## Si2CSn (Fmm2), +2% uniaxial strain along [001], other dimensions held
LAK results
calculated band gap: 0.26 eV

## Hf3ZrC4 (Pm-3m)
PBE results
calculated band gap: 0.00 eV

## Y4IrI5 (C2/m)
PBEsol results
calculated band gap: 0.00 eV

## Rb3PdH3 (P4/mmm)
DD-r2SCANH with spin-orbit coupling results
calculated band gap: 2.56 eV

## Rb2HgCoF6 (Fm-3m)
r2SCAN+U results
calculated band gap: 1.93 eV

## HfClF3 (I4mm)
DD-r2SCANH with spin-orbit coupling results
calculated band gap: 7.42 eV

## Sr2Co2O5 (Cmmm)
HSE06 results
calculated band gap: 2.70 eV

## VNb3N4 (R-3m)
r2SCAN results
calculated band gap: 0.00 eV

## LiYTe2 (P-3m1)
r2SCAN results
calculated band gap: 1.32 eV

## BaTaNbO6 (Pc)
r2SCANh results
calculated band gap: 4.07 eV

## B1 LiCl, external pressure of 7.5 GPa
PBE results
calculated band gap: 6.88 eV
experimental value: LiCl (Fm-3m) at ambient pressure: optical gap 8.6 eV (lowest absorption peak)

## BaBiO2Br (Cmmm)
r2SCAN+rVV10 results
calculated band gap: 3.11 eV

## ordered In0.5Al0.5Te (I4/mcm)
HSE06 results
calculated band gap: 0.20 eV

## K5Br7 (C2/m)
HSE06 results
calculated band gap: 2.48 eV

## Cs2TiCl6 (Fm-3m), under biaxial strain of +1.6% in the (001) plane
PBE0 results
calculated band gap: 4.32 eV
experimental value: Cs2TiCl6 (Fm-3m): optical gap 2.54 eV (film, optical absorption onset)

## Na2NiSe2 (Cmc21)
DD-r2SCANH with spin-orbit coupling results
calculated band gap: 1.94 eV